Sr3Ca3Pt3Ag2Au [C2], +1.2% biaxial strain in the (100) plane / N12 / volume 26.3 Å³/atom
AlGaIn4As6 [Cm, #8], (001)-plane biaxial strain: -1.6% / r2SCAN meta-GGA / volume 25.9 Å³/atom
SnPtIrSc [I-4m2, #119] / r2SCAN meta-GGA / volume 16.9 Å³/atom
C4H8I4Sn [P-42_1c, #114], pressurized to 1.5 GPa / CHGNet 0.3.0+D3(BJ) (machine-learned potential) / volume 16.5 Å³/atom; vs measured: C4H8I4Sn (P-421c) at ambient pressure: volume 19.25 Å³/atom (298 K, diffraction)
V2MgB6 [P6/mmm, #191] / r2SCAN meta-GGA / volume 8.3 Å³/atom
Ni3AsS [Pmc2_1, #26] / r2SCAN meta-GGA / volume 13.8 Å³/atom
GaAu2TlS4 [I-4, #82] / HSE06+D3 / volume 22.3 Å³/atom
Mg2Hg2IO6 [C2/m] / r2SCAN meta-GGA / volume 15.9 Å³/atom
ZnHgMgTe3 [Imm2, #44] / HSE12s / volume 32.6 Å³/atom
ZnMgSe2 [Pnma, #62] / r²SCAN+rVV10 / volume 28.1 Å³/atom
AuKRbAs [Ama2, #40], pressurized to 1.5 GPa / PET-OMAD-S (machine-learned potential) / volume 28.3 Å³/atom
Sr2Cu3O5 [Cmmm], +1.6% uniaxial strain along [100] / r2SCAN meta-GGA / volume 13.2 Å³/atom
Ta3SrO8 [Cmmm, #65] / r2SCAN meta-GGA / volume 12.8 Å³/atom
AlCoZr4 [I422, #97] / r2SCAN meta-GGA / volume 19.7 Å³/atom
Ga2AuLa3 [P4/mmm, #123] / r2SCAN meta-GGA / volume 26.9 Å³/atom
ZnNi16Y2 [R3m, #160] / r2SCAN meta-GGA / volume 12.3 Å³/atom
Pd5MgSi [P4/mmm, #123] / r2SCAN meta-GGA / volume 15.3 Å³/atom
Ag2Ti [P-3m1, #164] / r²SCAN+D4 / volume 17.0 Å³/atom
MoNb [Cmm2, #35] / r2SCAN meta-GGA / volume 16.7 Å³/atom
Al2Au2STe3 [P1, #1] / PET-OMAD-S+D3(BJ) (machine-learned potential) / volume 24.2 Å³/atom
Sr3Nb2CS4 [P21/c] / r2SCAN meta-GGA / volume 22.8 Å³/atom
GeSi7As6 [C2/m, #12] / r2SCAN meta-GGA / volume 24.4 Å³/atom
RaAs2O6 [P-31m, #162], uniaxial [1-100] strain of +2.4% / r2SCAN meta-GGA / volume 14.2 Å³/atom
C10H12O8 [P-1, #2] / PET-OMat-S+D3(BJ) (machine-learned potential) / volume 9.8 Å³/atom; vs measured: volume 9.93 Å³/atom (295 K, diffraction)